First-principles data

Task: estimate the r2SCAN+rVV10 result for the (010) surface of Sr3Si2As4 [C2/c] (ending in Sr over SrAs2, from the bulk band edges).
Answer: surface ionization energy 3.86 eV

Task: estimate the hybrid DFT (HSE06) result for a (1 1 -1)-oriented Cu2MgSiTe3S surface [Cm] (terminated by a half layer of Mg, with Te beneath, from the bulk band edges).
Answer: surface ionization energy 5.25 eV

Task: estimate the DFT (r2SCAN) result for a (1 0 1)-oriented triclinic copper tungstate surface (O-terminated, with O beneath, from the bulk band edges).
Answer: surface ionization energy 8.08 eV

Task: estimate the hybrid DFT (HSE06) result for a (0 1 0)-oriented Cu2SiTe3 surface [Cc] (CuSiTe2-terminated, with Cu2Te2 beneath, from the bulk band edges).
Answer: surface ionization energy 4.92 eV

Task: estimate the DFT (r2SCAN) result for a (1 0 0)-oriented Ba2NdRuO6 surface [C2/m] (terminated by 2 O, with NdRu beneath, from the bulk band edges) (remark: 4f levels left out).
Answer: surface ionization energy 4.55 eV

Task: estimate the hybrid DFT (HSE06) result for a (0 0 1)-oriented Sr5Co2N4 surface [P4/ncc] (terminated by 4 Sr, with 4 N beneath, from the bulk band edges) (remark: The ionisation energy lies outside the usual range, so it may be wrong).
Answer: surface ionization energy 2.33 eV

Task: estimate the hybrid DFT (HSE06) result for a (1 1 1)-oriented elpasolite Rb2NaYF6 surface (terminated by a half layer of Na, with RbF3 beneath, from the bulk band edges).
Answer: surface ionization energy 8.07 eV

Task: estimate the r2SCAN+rVV10 result for the (0 0 1) facet of KCdCl3 (potassium cadmium trichloride) [Pnma] (Cl-terminated, with Cd beneath, from the bulk band edges).
Answer: surface ionization energy 8.20 eV

Q: What does r2SCAN+rVV10 give for a (0001)-oriented β-gallium selenide surface [P6_3/mmc] (Se-terminated, with Ga beneath, from the bulk band edges)?
A: The surface ionization energy is 5.31 eV.
When GaSe (P-6m2) is measured, the surface ionisation energy is 5.4 eV (ultraviolet photoemission in ultrahigh vacuum).

Task: estimate the DFT (PBEsol) result for the (100) surface of Ga4NPAs2 [I-42m] (10.6 Å film).
Answer: surface ionization energy 4.84 eV

Q: What does hybrid DFT (HSE06) give for the (01-120) surface of CdGa4P4S [R3m] (ending in CdGa4P4 over S, from the bulk band edges)?
A: The surface ionization energy is 5.73 eV.

Task: estimate the r2SCAN+rVV10 result for a (1 1 0)-oriented chalcopyrite silver indium telluride surface.
Answer: surface ionization energy 5.38 eV

Task: estimate the hybrid DFT (HSE06) result for a (1 0 1)-oriented tetragonal double perovskite Sr2GaSbO6 surface (terminated by a half layer of Ga, with O beneath, from the bulk band edges).
Answer: surface ionization energy 5.85 eV

Q: What does r2SCAN+SOC give for a (11-20)-oriented Ca2BiSb surface [R3m] (slab thickness = 7.3 Å)?
A: The surface ionization energy is 3.78 eV.

Q: What does DFT (r2SCAN) give for a (0 0 1)-oriented Sr11P6O2 surface [C2]?
A: The surface ionization energy is 3.02 eV.

Q: What does r2SCAN+rVV10 give for a (1 1 0)-oriented ordered GeTe0.5Se0.5 surface [Pmc2_1] (Ge2TeSe-terminated, with Ge2TeSe beneath, from the bulk band edges)?
A: The surface ionization energy is 4.39 eV.

Task: estimate the DFT (r2SCAN) result for the (20-1) surface of Ba3Mo2O8 [C2/c].
Answer: surface ionization energy 2.85 eV

Task: estimate the r2SCAN+rVV10 result for a (1 0 0)-oriented LiVO2(OH)2 surface [C2/c].
Answer: surface ionization energy 6.41 eV

Q: What does DFT (r2SCAN) give for the (0 1 0) facet of SnO (tin monoxide) [Pca2_1]?
A: The surface ionization energy is 5.18 eV.
In experiments on SnO (P4/nmm), the surface ionisation energy is 4.65 eV (film, p-type, measured in air, photoelectron spectroscopy in air).

Task: estimate the SCAN result for a (11-20)-oriented PbSnTe2 surface [R-3m] (slab thickness = 11.2 Å).
Answer: surface ionization energy 4.50 eV

Task: estimate the DFT (r2SCAN) result for a (0 1 0)-oriented wurtzite-derived Zn3MoN4 surface.
Answer: surface ionization energy 5.54 eV

Task: estimate the r2SCAN+rVV10 result for a (0 0 1)-oriented CaAg2(O2)Br2 surface [C2/m].
Answer: surface ionization energy 5.47 eV

Task: estimate the r2SCAN+rVV10 result for the (110) surface of AgMg2InTe4 [I-42m] (ending in AgInTe2 over Mg2Te2, from the bulk band edges).
Answer: surface ionization energy 5.71 eV

Q: What does TM give for a sheet of Te2As2S (remark: doubtful: the k-points may have missed a band edge, or a crossing of bands)?
A: The ionization potential is 5.27 eV.

Q: What does hybrid DFT (HSE06) give for the (2-1-16) facet of Li8PbO6 (octalithium plumbate) [R-3] (O-terminated, with Li3O2 beneath, from the bulk band edges)?
A: The surface ionization energy is 6.09 eV.

Task: estimate the r2SCAN+rVV10 result for the (20-1) surface of InSb2Se [C2/m].
Answer: surface ionization energy 4.92 eV

Task: estimate the hybrid DFT (HSE06) result for a sheet of TiSn3Se8 (+1.5% uniaxial strain in its plane, at right angles to a shortest lattice vector, other dimensions held).
Answer: ionization potential 6.27 eV

Q: What does r2SCAN+U give for the (10-2) surface of Rb2Ni(SeO4)2·6H2O [P21/c] (ending in half a plane of H over half a plane of H and H, from the bulk band edges)?
A: The surface ionization energy is 6.44 eV.

Q: What does hybrid DFT (HSE06) give for the (10-1) surface of LaZnB5O10 [P21/c] (ending in O over O, B (out of BO2), 2 O (out of BO2), O, B, BO, Zn, B and LaO3, from the bulk band edges)?
A: The surface ionization energy is 8.46 eV.

Q: What does DFT (r2SCAN) give for a (1 1 1)-oriented lacunar spinel AlMo4S8 surface [F-43m] (Al-terminated, with S beneath, from the bulk band edges)?
A: The surface ionization energy is 6.00 eV.

Q: What does DFT (r2SCAN) give for the (100) surface of K2CrO4 [Pnma] (ending in K over 3 O, Cr and KO, from the bulk band edges)?
A: The surface ionization energy is 6.61 eV.

Task: estimate the r2SCAN+U result for a (1 1 0)-oriented brownmillerite Sr2MnGaO5 surface (terminated by a half layer of Mn, with SrO beneath, from the bulk band edges).
Answer: surface ionization energy 4.32 eV